Computed values

We ran LAK on ScAlO3 perovskite (Pnma) and found that its B0 is 227 GPa. Measurements on ScAlO3 (Pnma) find a bulk modulus of 232 GPa (orthorhombic perovskite, 298 K).

When triclinic CuMn₈O₄₈Te₈Y₇ (P1) is calculated with r2SCAN+U, the B0 is 145 GPa.

When monoclinic silver(I) sulfite (P2₁/c) is calculated with r2SCAN+rVV10, the B0 is 58 GPa.

When fcc erbium(III) hydride is calculated with r²SCAN, the B0 is 107 GPa. As measured, it has a bulk modulus of 81 GPa (fcc metal sublattice, high-pressure phase, extrapolated to zero pressure, pressure derivative fixed at 4, equation of state fit).

When orthorhombic AgS₂Y (Pnma) is calculated with r²SCAN, the B0 is 78 GPa.

When hexagonal Ba₂Ge₃Zn₆ (P6̄2m) is calculated with r²SCAN, the B0 is 54 GPa.

We ran Stillinger-Weber (force field) on trigonal Cd₅Se₅TeZn (P3) and found that its B0 is 54 GPa.

When monoclinic AgCdScSe₃ (Cm) is calculated with PET-OMat-S (machine-learned potential), the B0 is 46 GPa.

We ran r2SCAN+rVV10 on tetragonal ordered Hg₀.₈Cd₀.₂Se (I4̄m2) and found that its B0 is 52 GPa.

When tetragonal Bi₂Ca₅MnN₂ (P4/mmm) is calculated with r2SCAN+rVV10, the B0 is 63 GPa.

We ran MACE-MPA-0 (machine-learned potential) on triclinic NiPtV₁₀ (P1̄) and found that its B0 is 206 GPa.

We ran r²SCAN on cubic CuF₆Nb (Fm3̄m) and found that its B0 is 50 GPa.

We ran r²SCAN on Rb2CeUN4 (P2/m) and found that its B0 is 91 GPa.

We ran r²SCAN on monoclinic FeNiP₆ (C2/m) and found that its B0 is 150 GPa.

We ran PET-OMat-S+D3(BJ) (machine-learned potential) on tetragonal In₃N₇Sc₄ (I4mm) and found that its B0 is 187 GPa.

When cubic elemental tantalum (Im3̄m) is calculated with PET-MAD, Reuss's bound at 300 K, on a structure that the potential relaxed and DFT didn't, the B0 is 136 GPa. In the lab, Ta (Im-3m) shows a bulk modulus of 194 GPa (bcc, ultrasonic).

When α-niobium oxide phosphate is calculated with r²SCAN, the B0 is 60 GPa.

We ran r²SCAN on tetragonal IrO₆SbZn (P4₂nm) and found that its B0 is 211 GPa.

We ran r2SCAN+U on monoclinic nickel(II) pyrovanadate (C2/m) and found that its B0 is 134 GPa.

When tetragonal zinc orthogermanate (P4₁22) is calculated with r²SCAN, the B0 is 187 GPa. In the lab, Zn2GeO4 (R-3) shows a bulk modulus of 117.8 GPa (powder, 295 K, synchrotron X-ray diffraction in a diamond anvil cell).

We ran r²SCAN on rhombohedral AuGa₂Sc₄Zn (R3̄m) and found that its B0 is 92 GPa.

When cubic Fe₇Ni (Im3̄m) is calculated with r²SCAN, the B0 is 193 GPa.

We ran r²SCAN on tetragonal Ag₂NbPd₉ (P4/mmm) and found that its B0 is 171 GPa.

When rhombohedral GeSb₂Se₄ (R3m) is calculated with r2SCAN+rVV10, the B0 is 37 GPa.